{"formula": "Ti2Cu3Si", "sg": "P63/mmc", "xc": "DFT (r2SCAN)", "volume [Å^3/atom]": 13.3}
{"formula": "YAgS2", "sg": "Pmm2", "xc": "DFT-PBEsol", "volume [Å^3/atom]": 20.1}
{"formula": "La3RhSb", "sg": "Pnma", "xc": "r2SCAN+rVV10", "volume [Å^3/atom]": 30.1}
{"formula": "Y3InN3", "sg": "P4/mmm", "xc": "DFT (r2SCAN)", "volume [Å^3/atom]": 16.3}
{"formula": "Ag3NpBr8", "sg": "R-3m", "xc": "r2SCAN+rVV10", "volume [Å^3/atom]": 29.0}
{"formula": "Zr9Pd11", "sg": "I4/m", "xc": "DFT-PBEsol", "volume [Å^3/atom]": 17.9}
{"formula": "HfZrMoRh", "sg": "P4mm", "case": "at 6 GPa", "xc": "r2SCAN+SOC", "volume [Å^3/atom]": 17.3}
{"formula": "KNa3Al4Te6", "sg": "C2/m", "xc": "r2SCAN+rVV10", "volume [Å^3/atom]": 30.8}
{"formula": "K3RbBeP2", "sg": "R3m", "xc": "DFT (LDA)", "volume [Å^3/atom]": 30.4}
{"formula": "SrCdO2", "sg": "P3121", "xc": "MACE-MPA-0 (machine-learned potential)", "volume [Å^3/atom]": 18.7}
{"formula": "Ti5Mo3", "sg": "Pmm2", "xc": "DFT (r2SCAN)", "volume [Å^3/atom]": 16.4}
{"formula": "Be8BCl3F16", "sg": "Imm2", "xc": "DFT (r2SCAN)", "volume [Å^3/atom]": 14.2}
{"formula": "Au", "sg": "I4/mmm", "experimental value": "Au (Fm-3m): volume 16.96 Å³/atom (diffraction)", "xc": "TPSS", "volume [Å^3/atom]": 17.6}
{"formula": "Sr2ZnPAs", "sg": "Cmc21", "xc": "HSEsol", "volume [Å^3/atom]": 25.5}
{"formula": "Sn2Ge3Se6", "sg": "C2", "xc": "SCAN+rVV10", "volume [Å^3/atom]": 24.4}
{"formula": "Cu2Te", "sg": "C2/m", "xc": "r2SCAN+rVV10", "volume [Å^3/atom]": 18.8}